Computed values

Y2ThRu6 (C2/c) by DFT (PBEsol) -> bulk modulus 186 GPa
Sr2Ag3Zn5 (P-4m2) by r2SCAN meta-GGA -> mean Bader charge (Sr) 1.40 e, mean Bader charge (Ag) -0.53 e, mean Bader charge (Zn) -0.24 e
Co3Pt5 (P4/mmm) by r2SCAN meta-GGA -> thermal expansion at 300 K (a) 10.5 ppm/K, thermal expansion at 300 K (b) 10.5 ppm/K, thermal expansion at 300 K (c) 11.8 ppm/K
lithium aluminum layered double hydroxide chloride (P63/mcm) by r²SCAN+rVV10 -> electron density of states mass 0.55 m_e, effective density of conduction states at 300 K 1e+19 per cm³, distance to the next conduction band 0.40 eV, hole mass 5.8 m_e, hole density of states mass 10 m_e, effective density of valence states at 300 K 8.1e+20 per cm³
K2Cr2SnS6 (C2/m) by HSE06 hybrid DFT -> calculated least direct gap 2.80 eV, calculated band gap with spin-orbit coupling 2.58 eV
UO2Br (Cmcm), +0.8% uniaxial strain along [100] by LDA+U+SOC -> calculated band gap 1.48 eV
BaMnRuAs2 (I-4m2) by r2SCAN meta-GGA (remark: metallic, and in good metals electrons carry most of the heat) -> bulk over shear modulus 1.86, longitudinal sound speed 4.23 km/s, transverse sound speed 2.37 km/s, mean sound speed 2.64 km/s, Debye temperature 283 K, minimum lattice thermal conductivity 0.65 W/(m K)
rhombohedral KNdTe2(0001) on rhombohedral InSe(0001) by r²SCAN+rVV10 -> work of separation 0.201 J/m², shortest distance across 3.18 Å, interface dipole -1.67 eV
LaPdAs (I41md) by DFT (PBEsol) (remark: without LO-TO splitting) -> highest zone-center phonon 241 cm⁻¹
WC-type MoP(10-10) on monoclinic ZrSe3(001) by r²SCAN+rVV10 -> shortest distance across 3.30 Å, interface dipole 0.26 eV
CrGa (P4/nmm) by PBEsol+DMFT -> largest lasting moment of a d shell in the paramagnet 0.238 μB, largest instantaneous moment of a d shell 1.992 μB, mass enhancement of the quasiparticles 1.312
NaAuS2 (P21/c) by r2SCAN meta-GGA -> mean Bader basin volume (Na) 9.6 Å³, mean Bader basin volume (Au) 21.0 Å³, mean Bader basin volume (S) 27.3 Å³
tellurium dioxide (Fdd2), at 5 GPa by r2SCAN meta-GGA -> lowest optical phonon at the zone centre (negative if imaginary) 156.0 cm⁻¹
orthorhombic perovskite lanthanum gallate by r2SCAN meta-GGA -> density 7.21 g/cm³, energy above competing phases -16 meV/atom, cohesive energy 6.02 eV/atom; vs experiment: density = 7.208 g/cm³ (perovskite, from unit-cell volume)
AlVTe2O8 (P21/c), on the r2SCAN+rVV10 structure by LC-ωPBE -> calculated least direct gap 9.16 eV; vs experiment: band gap = 2.9 eV (UV-vis diffuse reflectance)
Y6Si2Te3Se (C2/m) by r²SCAN+rVV10 -> interband ε2 (3 eV) 7.1, interband ε2 (5 eV) 9.2